DFT results

monoclinic AgCd₂F₆ [C2/m]
functional: DFT (r2SCAN)
theoretical band gap Eg: 1.3 eV

vacancy-ordered double perovskite cesium tellurium iodide, under biaxial strain of +0.8% in the (001) plane
functional: DFT (PBEsol)
average volume per atom: 44 A^3/atom

+2%-strained Os/Ru(0001) surface at 10000 Pa and 275 °C
functional: RPBE
lowest energy of exchange with the subsurface layer: -0.18 eV
activation barrier for the O + H reaction: 1.68 eV
barrier to reaction between OH and H: 0.82 eV

LiOH [P4/nmm]
functional: r²SCAN+D4, averaged at 300 K
average hole effective mass: 3.33 m₀

hexagonal ZnPt [P6̄m2], same cell size and shape as LiPt
functional: PET-OMat-S (machine-learned potential)
lowest optical phonon frequency at Γ (imaginary shown as negative): 118.5 cm⁻¹

delafossite silver indium oxide [R3̄m]
functional: r²SCAN+rVV10
net magnetization: 0.0 μB per atom

tetragonal CaMn₂N₂ [I4/mmm]
functional: r²SCAN+rVV10
calculated density: 4.78 g/cc
energy relative to the most stable decomposition products: 152 meV/atom
cohesive energy: 4.40 eV/atom

zinc-blende ZnSe [F-43m]
functional: DFT (PBEsol)
longitudinal sound velocity vl (polycrystalline): 4.418 km/s
polycrystalline transverse sound velocity: 2.333 km/s
Debye temperature from elastic constants: 275.4 K
measured: longitudinal speed of sound = 4.37 km/s, transverse speed of sound = 2.46 km/s, Debye temperature = 271 K (calorimetric, low-temperature heat capacity)

tetragonal PbP [I4mm]
functional: DFT (r2SCAN)
calculated density: 7.90 g/cc
energy relative to the most stable decomposition products: 167 meV/atom
cohesive energy: 2.98 eV/atom
total density of states (TDOS) at EF: 0.29 per eV per atom

tetragonal MgMnGe [P4/nmm]
functional: DFT (PBE)
average volume per atom: 19 A^3/atom
measured: volume = 17.14 Å³/atom (diffraction)

monoclinic KTiTaO₅ [P2₁/m]
functional: r²SCAN+U
average volume per atom: 15 A^3/atom

tetragonal Na₂HgO₂ [I4/mmm], under 2.5 GPa
functional: DFT (PBEsol)
lowest optical phonon frequency at Γ (imaginary shown as negative): 102.1 cm⁻¹
directionally averaged lattice thermal conductivity κL at room temperature: 7.440 W/(m K)
κL perpendicular to c at room temperature: 6.622 W/(m K)
lattice thermal conductivity in the c direction at room temperature: 9.078 W/(m K)
directionally averaged lattice thermal conductivity at room temperature without isotope scattering: 7.495 W/(m K)

solid solution of 40 mol% GaP in GaAs, Be-doped at a level of 10^18.7 cm⁻³, after growth at 850 °C with anion share 0.7
functional: VASP (PBEsol)
log10 of the free hole concentration p in cm⁻³: 18.70
dopant supersaturation: -0.776 eV

20 nm P-doped Si (7.5×10²⁰ cm⁻³) on B-doped Si (1×10¹⁸ cm⁻³) after annealing at 1250 °C for 0.0054 s with 0.68 times the interstitial concentration
functional: r²SCAN solubility by mass action in a pair-diffusion simulation
surface concentration of electrically active dopant: 33.0 10¹⁹ cm⁻³

monoclinic nickel phosphorus trisulfide [C2/m]
functional: r²SCAN+rVV10
calculated density: 3.33 g/cc
energy relative to the most stable decomposition products: -64 meV/atom
cohesive energy: 3.96 eV/atom

cubic Na₂BiSb [Fm3̄m]
functional: DFT (r2SCAN)
signed spin polarisation of the current (majority +, minority −): 0.0 %
min. plasma freq. over all directions: 8.46 eV
largest plasma energy ħω_p along any direction: 8.46 eV
ρ0λ: 9.3 10⁻¹⁶ Ω m²
ρλ figure of merit along the optimum axis: 9.3 10⁻¹⁶ Ω m²
resistivity–mean free path product along the least favorable axis: 9.3 10⁻¹⁶ Ω m²

CsKCl2 [P4/mmm]
functional: DFT (r2SCAN)
remark: doubtful: it includes the strain energy of another functional's geometry
KCl–CsCl mixing energy (Fm3̄m endmembers as reference): 47.42 meV/atom

LaGe [Pnma]
functional: r²SCAN+rVV10
remark: the magnetic order is undecided
abs(P(EF)): 25 %

tetragonal tantalum disilicide [I4/mmm]
functional: r²SCAN, for the best-conducting or the mean polarisation
remark: above a zero of ε1 at 1.40 eV that is too damped to count
energy ħω_pl of the lowest plasma resonance (highest-conductivity or mean polarisation): 20.82 eV

monoclinic InGa₅Te₆ [Cm], free-standing 2D crystal, 1-layer slab
functional: PBE+D3(BJ)
cleavage energy: 0.3 J/m^2

monoclinic TlYI₄ [P2₁/c]
functional: DFT (r2SCAN)
calculated density: 5.00 g/cc
energy relative to the most stable decomposition products: 36 meV/atom
cohesive energy: 3.19 eV/atom

Ni7O8 [Fm-3m], double counting: fixed, kelvin: 600
functional: PBEsol+DMFT at 600 K with no U on the anions and a fixed double counting, paramagnetic
DMFT spectral gap in the paramagnetic state: 0.3 eV
largest screened local moment along one axis from paramagnetic DMFT: 1.6 μB
highest DMFT-calculated instantaneous local moment along the quantization axis: 1.67 μB

cubic SrCd [Pm3̄m]
functional: PBE+SOC
E_f: -0.4 eV/atom

cubic LiCa₄B₃N₆ [Im3̄m]
functional: r²SCAN+rVV10
net magnetization: 0.0 μB per atom